Simulation summary

Q: What does r2SCAN+D3(BJ) give for AlSCl in P3m1 (ε = +1.5% along [1-100], all other strain components zero)?
A: The lowest q = 0 optical phonon frequency ν_opt (minus sign if imaginary) is 79.38 1/cm.

Q: What does DFT-r2SCAN give for KPtAtO6 in P312?
A: The electron density-of-states effective mass is 2.6 m₀, the effective density of states in the conduction band at room temperature is 1e+20 cm⁻³, the energy separation between the two lowest conduction bands is 2.04 eV, the hole mass is 4.5 m₀, the hole density-of-states effective mass is 11 m₀ and the effective valence band density of states (300 K) is 8.6e+20 cm⁻³.

Task: estimate the r2SCAN with HSE06 band edges result for N-site C in Al17O21N3 in P1 (1a position (0.48, 0.24, 0.51), optimal growth conditions for forming this defect).
Answer: formation energy in the 0 charge state with the Fermi level at the valence band maximum 2.30 eV and formation energy in the -1 charge state with the Fermi level at the valence band maximum 5.38 eV

Q: What does DFT-r2SCAN give for La4Mg3Co2 in P2/m?
A: The worst-axis ρ0λ is 42.3 ×10⁻¹⁶ Ω m².

Task: estimate the r2SCAN with spin–orbit coupling result for hole-type charge carriers in Li2CeN2 in P-3m1 (remark: The undoped crystal's own electrons and holes change the coefficient by 10 μV/K or more up to 10¹⁸ per cm³ at 900 K, and the second set's often at heavier doping and lower temperature too. Those values hang on the gap, and on giving electrons and holes the same relaxation time. r2SCAN usually makes a gap too narrow. HSE06 gives these bands a gap of 2.68 eV).
Answer: 900 K Seebeck coefficient when doped to 1e+18 carriers per cubic centimeter 771 μV/K, 900 K Seebeck coefficient when doped to 1e+19 carriers per cubic centimeter 584 μV/K, 900 K Seebeck coefficient when doped to 1e+20 carriers per cubic centimeter 390 μV/K and 900 K Seebeck coefficient when doped to 1e+21 carriers per cubic centimeter 217 μV/K

Q: What does r2SCAN+U give for manganese orthosilicate olivine?
A: The calculated direct band gap is 2.80 eV.

Q: What does DFT-PBEsol give for BaNiSn3 in I4mm?
A: The lowest q = 0 optical phonon frequency ν_opt (minus sign if imaginary) is 76.83 1/cm.

Q: What does r2SCAN+rVV10 give for the perovskite YScO3(100)/tetragonal CuInS2(110) interface?
A: The ideal work of separation is 1.12 J/m2, the minimum interfacial distance is 2.07 Å and the interfacial dipole shift is -1.21 eV.

Q: What does r2SCAN+rVV10 give for tungsten sulfoselenide in P-3m1?
A: The calculated band-gap energy is 1.0 eV.
Measurements on WSeS (P3m1) find an optical gap of 1.84 eV (film, 1 layer, photoluminescence band centre).

Task: estimate the DFT-r2SCAN result for Y3Ni7Zn2 in R-3m.
Answer: Vzz(Zn) -5.70 ×10²¹ V/m², η of the EFG at Zn 0.00, unsigned quadrupole coupling constant (QCC) of Zn 16.8 MHz and highest ν_NQR(Zn) 5.05 MHz

Task: estimate the r2SCAN shifted to the HSE06 gap result for hexagonal lithium peroxide.
Answer: threshold energy for direct absorption of 1 per micrometer 4.46 eV, calculated E_onset − Eg 0.02 eV, direct absorption coefficient at 589 nm 0.00 per μm and η_max of an ideal 0.5 μm thick solar cell (direct transitions only) 0.0 %

Task: estimate the r2SCAN+rVV10 result for Nb3SBr6Cl in P3m1.
Answer: unsigned quadrupole coupling constant (QCC) of S 3.52 MHz, highest ν_NQR(S) 1.76 MHz, Vzz(Cl) -5.72 ×10²¹ V/m², η of the EFG at Cl 0.00, unsigned quadrupole coupling constant (QCC) of Cl 11.3 MHz and highest ν_NQR(Cl) 5.65 MHz

Task: estimate the HSE06 with spin–orbit coupling result for hole-type charge carriers in ZnAlAsSe in R3m.
Answer: 300 K Seebeck coefficient when doped to 1e+18 carriers per cubic centimeter 423 μV/K, 300 K Seebeck coefficient when doped to 1e+19 carriers per cubic centimeter 241 μV/K, 300 K Seebeck coefficient when doped to 1e+20 carriers per cubic centimeter 118 μV/K and 300 K Seebeck coefficient when doped to 1e+21 carriers per cubic centimeter 44 μV/K

Task: estimate the DFT-r2SCAN result for ScIr3Ge7 in R-3c.
Answer: Sc 3d projected DOS at the Fermi level (states/eV per Sc atom) 0.19, Ir 5d projected DOS at the Fermi level (states/eV per Ir atom) 0.080, Ge 4s projected DOS at the Fermi level (states/eV per Ge atom) 0.016 and Ge 4p projected DOS at the Fermi level (states/eV per Ge atom) 0.040

Task: estimate the DFT-r2SCAN result for Ta2WSi6 in C222.
Answer: density of states at the Fermi level with spin-orbit coupling 0.25 per eV per atom and cohesive energy per atom with spin-orbit coupling (SOC) 5.98 eV/atom

Task: estimate the EAM (force field) result for Al3CuNi2 in Imma.
Answer: highest phonon frequency at q = 0 for the cell used in the calculation 314.0 1/cm and mixing enthalpy with respect to P6/mmm AlCu and P6/mmm AlNi 2.559 meV atom⁻¹